First-principles data

AgLiGe [P6_3/mmc, #194] / DFT (PBEsol) / density of states within about 0.2 eV of the Fermi level: 0.295 states/eV per atom / shear modulus (Hill average): 21.71 GPa / Young's modulus (Hill average): 58.92 GPa / Drude plasma energy (mean over directions): 6.420 eV / Drude plasma energy (in the basal plane): 5.768 eV / Drude plasma energy (along c): 7.556 eV
PdTe2 [P-3m1, #164] / DFT (r2SCAN) / density of states within about 0.2 eV of the Fermi level: 0.454 states/eV per atom / mean Fermi velocity: 6.499 10⁵ m/s / Drude plasma energy (mean over directions): 5.288 eV / Drude plasma energy (in the basal plane): 5.424 eV / Drude plasma energy (along c): 5.003 eV / resistivity times mean free path, ρλ (mean over directions): 14.22 10⁻¹⁶ Ω m² [lab value: plasma energy = 4.5 eV (in the basal plane, 10 K, infrared reflectivity), plasma energy = 4.5 eV (roughly, in the basal plane, at a low temperature, from the optical conductivity's spectral weight, on a single crystal)]
nickeline (NiAs) [P6_3/mmc, #194] / DFT (PBE) / density of states within about 0.2 eV of the Fermi level: 0.591 states/eV per atom / mean Fermi velocity: 5.571 10⁵ m/s
NaAg2 [Fd-3m] / DFT (LDA) / density of states within about 0.2 eV of the Fermi level: 0.262 states/eV per atom
AlB2-type HfB2 [P6/mmm] / DFT (r2SCAN) / density of states within about 0.2 eV of the Fermi level: 0.090 states/eV per atom / Drude plasma energy (mean over directions): 4.775 eV / Drude plasma energy (in the basal plane): 4.842 eV / Drude plasma energy (along c): 4.638 eV / resistivity times mean free path, ρλ (mean over directions): 22.19 10⁻¹⁶ Ω m² / resistivity times mean free path, ρλ (in the basal plane): 21.55 10⁻¹⁶ Ω m²
Mo2Zr Laves phase / DFT (r2SCAN) / density of states within about 0.2 eV of the Fermi level: 0.513 states/eV per atom / Drude plasma energy (mean over directions): 5.108 eV / resistivity times mean free path, ρλ (mean over directions): 11.94 10⁻¹⁶ Ω m²
γ-AlTi [P4/mmm, #123], at 5 GPa / DFT (r2SCAN) / density of states within about 0.2 eV of the Fermi level: 0.765 states/eV per atom / mean Fermi velocity: 4.218 10⁵ m/s / Drude plasma energy (mean over directions): 5.131 eV / Drude plasma energy (in the basal plane): 5.318 eV / Drude plasma energy (along c): 4.736 eV / resistivity times mean free path, ρλ (mean over directions): 8.829 10⁻¹⁶ Ω m²
NbSSe, 2D sheet, two layers, parallel, Se over S / rSCAN / density of states within about 0.2 eV of the Fermi level: 0.880 states/eV per atom
AlB2-type ZrB2 [P6/mmm], -0.8% uniaxial strain along [11-20] / DFT (PBEsol) / density of states within about 0.2 eV of the Fermi level: 0.095 states/eV per atom / Drude plasma energy (mean over directions): 4.434 eV / resistivity times mean free path, ρλ (mean over directions): 23.17 10⁻¹⁶ Ω m² / energy relative to the unstrained cell: 1.132 meV/atom / uniaxial stress, positive in tension: -4.517 GPa
ordered Ta0.5Nb0.5 [Pm-3m, #221], on the lattice of TaMo / DFT (r2SCAN) / density of states within about 0.2 eV of the Fermi level: 1.294 states/eV per atom / mean Fermi velocity: 5.997 10⁵ m/s / Drude plasma energy (mean over directions): 9.833 eV / resistivity times mean free path, ρλ (mean over directions): 3.819 10⁻¹⁶ Ω m²
Li2PdSb [F-43m], on the lattice of Li2PdAl / DFT (r2SCAN) / density of states within about 0.2 eV of the Fermi level: 0.263 states/eV per atom / mean Fermi velocity: 9.062 10⁵ m/s
InYCl2, 2D sheet / rSCAN / density of states within about 0.2 eV of the Fermi level: 0.928 states/eV per atom
Ru2RhTa [P4/mmm, #123] / RPBE / density of states within about 0.2 eV of the Fermi level: 1.024 states/eV per atom / mean Fermi velocity: 4.423 10⁵ m/s
NiAs-type TiAs / DFT (PBEsol) / density of states within about 0.2 eV of the Fermi level: 0.799 states/eV per atom / mean Fermi velocity: 3.021 10⁵ m/s / shear modulus (Hill average): 68.71 GPa / Young's modulus (Hill average): 174.6 GPa / elastic constant C11: 176.9 GPa / elastic constant C12: 72.20 GPa
Pb3Na [Pm-3m, #221], (111)-oriented surface, 8.4 Å film / revPBE+D3(BJ) / density of states within about 0.2 eV of the Fermi level: 0.306 states/eV per atom
L11 CuPt [R-3m, #166], at 20 GPa / DFT (r2SCAN) (remark: doubtful) / density of states within about 0.2 eV of the Fermi level: 0.361 states/eV per atom